Calculated properties

amorphous Hf0.79Ti0.21Ox was studied in r²SCAN+rVV10 (remark: a learned potential made the glass), where its mean Born effective charge of hafnium equals 5.12 e, its mean Born effective charge of oxygen equals -2.53 e and its mean Born effective charge of titanium equals 4.82 e.

Within r2SCAN meta-GGA, Ba2O6PdSc (space group Fm-3m) is found to have an unscreened Drude ħω_p of 1.49 eV, a solar energy absorption of an opaque layer of 80 %, a luminous transmittance T_lum for a 10 nm thin film of 73 % and a mean imaginary part of the interband dielectric function from 800 to 2500 nm of 1.8.

Within HSE06 hybrid DFT, a Fe atom occupying a Ru lattice site in Al5Mo2Ru (space group P4/mmm) (1-in-4 replacement) (remark: doubtful: the cells may be in different spin or electronic states, so their differences needn't come from the stated change) is found to have a D(E) averaged from about 0.4 eV below to about 0.4 eV above E_F of 0.336 states/eV per atom.

A (101) film of WRh3Al2 (about 11 Å thick ({301} on the underlying tetragonal axes)) was studied in DFT (PBEsol), where its E_vac − E_F equals 4.11 eV.

Al(100) (Fm-3m) on La2Sn2O7(100) (Fd-3m) was studied in r²SCAN+rVV10, where its shortest interatomic distance across the interface equals 1.77 Å.

Within r2SCAN meta-GGA, YCu2In3 (space group P6/mmm) is found to have a ΔH_f of -0.20 eV atom⁻¹.

Within r²SCAN+rVV10, amorphous Bi0.63Pb0.37O1.32 (remark: a learned potential made the glass) is found to have a dens. of 8.38 g cm⁻³.

Within HSEsol, the ordered In0.2Al0.8P0.2Sb0.8 (100) surface (space group I-4) (14.4 Å thick film) is found to have a calculated E_g^dir of 0.994 eV.

Pd2Te3 (space group P-3m1) was studied in r²SCAN+rVV10, where its elastic shear modulus equals 28.3 GPa, its Young's modulus of elasticity equals 75.5 GPa, its Poisson's ratio equals 0.34, its mass per unit volume equals 8.52 g cm⁻³, its bulk modulus −V(∂P/∂V) equals 74.6 GPa and its universal anisotropy equals 0.65.

Within r2SCAN meta-GGA, C3GaYb (space group P6/mmm) is found to have a net magnetization of 0.00 Bohr magnetons per atom.

Within HSE06 hybrid DFT, a Ca atom occupying a Zr lattice site in monoclinic O2Zr (remark: the host may rearrange around Ca_Zr(0); shallow levels aren't counted) is found to have a q_max (most positive stable charge) of 0 e.

Within HISS, CrTi2 (space group Cmcm) (under uniaxial strain of +2.4% in the [010] direction) (remark: without LO-TO splitting) is found to have a maximum zone-center phonon frequency (no LO-TO splitting) of 324 1/cm.

α-MnO2 was studied in HSE06 hybrid DFT, where its maximum magnetic moment on an individual atom equals 2.58 μB, its μ_0M_s equals 0.00 T and its energy of the lowest non-ferromagnetic order relative to the ferromagnetic state equals -24 meV per magnetic atom. When MnO2 (P42/mnm) is measured, the ordered moment is 2.34 μB (for Mn).

A neutral Te-site vacancy (site 4 of 7) in ordered GeSb2S0.5Te3.5 (space group Cm) (42 atoms per supercell, pure elements as reference) was studied in DFT-LDA (remark: doubtful: it includes the strain energy of another functional's geometry), where its formation energy E_f equals 1.88 eV.

Cr3Ir5 (space group Amm2) was studied in r2SCAN meta-GGA, where its calculated electronic band gap equals 0.00 eV.

Within DFT (PBEsol), Zr5Ru4In (space group P4/mmm) (remark: doubtful) is found to have a D(E) averaged from about 0.2 eV below to about 0.2 eV above E_F of 0.348 states/eV per atom.

A Sn antisite on the Ag site in Ag2SSe2Sn (space group Cmc2_1) was studied in HSE06 hybrid DFT (remark: further charges may be stable), where its transition level ε(+1/0) measured from the VBM equals 0.80 eV and its transition level ε(+1/0) measured down from the CBM equals 0.01 eV.

Within r2SCAN meta-GGA, GeTa5 (space group Cmmm) is found to have a volume per atom of 17.5 Å3/atom.

C10H6Se2 (space group P-1) (under biaxial strain of +2% in the (001) plane, other dimensions fixed) was studied in HSEsol, where its calculated E_g^dir equals 3.230 eV.

Within r²SCAN+rVV10 with HSE06 band edges, a PdSi(011) (Pnma) contact to NaBr(100) (Fm-3m) (remark: this method failed a lab check: a barrier's change between two metals on one substrate) is found to have an n-type Schottky barrier height of 2.19 eV and a p-type Schottky barrier height of 3.15 eV.

Within r²SCAN+rVV10, C8H6Br2CuN2 (space group C2/m) is found to have an electron DOS effective mass of 13 m_e, a N_c at 300 K of 1.2e+21 per cm³, a gap to the next-higher conduction band in the same spin channel of 0.00 eV, a valence-band hole effective mass of 8.5 m_e, a hole density-of-states effective mass of 11 m_e and a N_V (300 K) of 9.2e+20 per cm³.

Ge vacancy in GeSiS4 (space group I-4) was studied in HSE06 hybrid DFT, where its transition level ε(+2/0) measured from the VBM equals 0.99 eV, its transition level ε(+2/0) measured down from the CBM equals 2.59 eV, its transition level ε(0/−2) measured from the VBM equals 2.63 eV and its transition level ε(0/−2) measured down from the CBM equals 0.95 eV.

Within r²SCAN+rVV10, MnNiSe2 (space group P4/mmm) is found to have a ħω_p of 1.27 eV, a root mean square (RMS) electron velocity on the Fermi surface of 3.22 ×10⁵ m/s, a resistivity–mean free path product (ρλ) of 104 ×10⁻¹⁶ Ω m², a smallest intraband plasma frequency of 1.24 eV, a plasma frequency along the direction where it is highest of 1.33 eV and a ρλ product along the best axis of 95.4 ×10⁻¹⁶ Ω m².

Free carriers (electrons) in AlRhRuTi (space group F-43m) was studied in r²SCAN with spin–orbit coupling (remark: The undoped crystal's own electrons and holes change the coefficient by 10 μV/K or more up to 10¹⁹ per cm³ at 300 K, up to 10²⁰ at 600 K and up to 10²¹ at 900 K, and the second set's often at heavier doping and lower temperature too. Those values hang on the gap, and on giving electrons and holes the same relaxation time. HSE06 gives these bands a gap of 0.45 eV), where its absolute Seebeck coefficient S(T = 300 K) at doping level N = 1e+18 cm⁻³ equals -59 μV K⁻¹, its absolute Seebeck coefficient S(T = 300 K) at doping level N = 1e+19 cm⁻³ equals -156 μV K⁻¹, its absolute Seebeck coefficient S(T = 300 K) at doping level N = 1e+20 cm⁻³ equals -216 μV K⁻¹ and its absolute Seebeck coefficient S(T = 300 K) at doping level N = 1e+21 cm⁻³ equals -55 μV K⁻¹.

ferrobustamite (Ca5FeO18Si6) (temperature: 300 K) was studied in r²SCAN+U, where its median phonon MFP for thermal transport equals 29 nm, its v_median of heat-carrying phonons equals 3.9 km/s and its median phonon lifetime (heat-carrying modes) equals 7.0 ps.

Cs2HgCdF6 (space group Fm-3m) was studied in r2SCAN meta-GGA, where its electron DOS effective mass equals 0.43 m_e, its N_c at 300 K equals 7.1e+18 per cm³, its energy separation between the two lowest conduction bands equals 4.53 eV, its valence-band hole effective mass equals 1.0 m_e, its hole density-of-states effective mass equals 6.7 m_e and its N_V (300 K) equals 4.4e+20 per cm³.

Within Boltzmann equation in r²SCAN, Y5ScN6 (space group C2/m) is found to have an anisotropy factor κ_lat(max)/κ_lat(min) at T = 300 K from the BTE with the r2SCAN meta-GGA of 1.04, a minimum over directions of the lattice thermal conductivity κ_l at 300 K from r2SCAN Boltzmann transport of 7.61 W m-1 K-1, a r2SCAN BTE mode-averaged phonon linewidth normalized by frequency at 300 K of 3.02 % and a κ_l,avg (300 K, phonon BTE, r2SCAN) of 7.70 W m-1 K-1.

Within r2SCAN meta-GGA, B2O3-II is found to have a highest polar longitudinal optical phonon frequency of 1537 1/cm.

Within HSE06 with spin–orbit coupling, Ag2SiTe2Se (space group Cmc21) is found to have an intrinsic carrier concentration n_i at T = 600 K of 1e+15 per cm³ and an intrinsic carrier concentration n_i at T = 900 K of 7.8e+16 per cm³.

Within r2SCAN meta-GGA, B6CaHfO18Sr6 (space group R-3) is found to have a conduction-band effective mass of 1.10 m_e.

Ba3CdGa3Sr3Zn2 (space group Imm2) was studied in AM05, where its D(E) averaged from about 0.4 eV below to about 0.4 eV above E_F equals 0.704 states/eV per atom.

Cu substituting for Mn in MnIn2S2Se2 (space group Cm) (1 in 4) was studied in PET-OMat-S (machine-learned potential) (remark: doubtful), where its substitution energy E_sub equals 0.76 eV.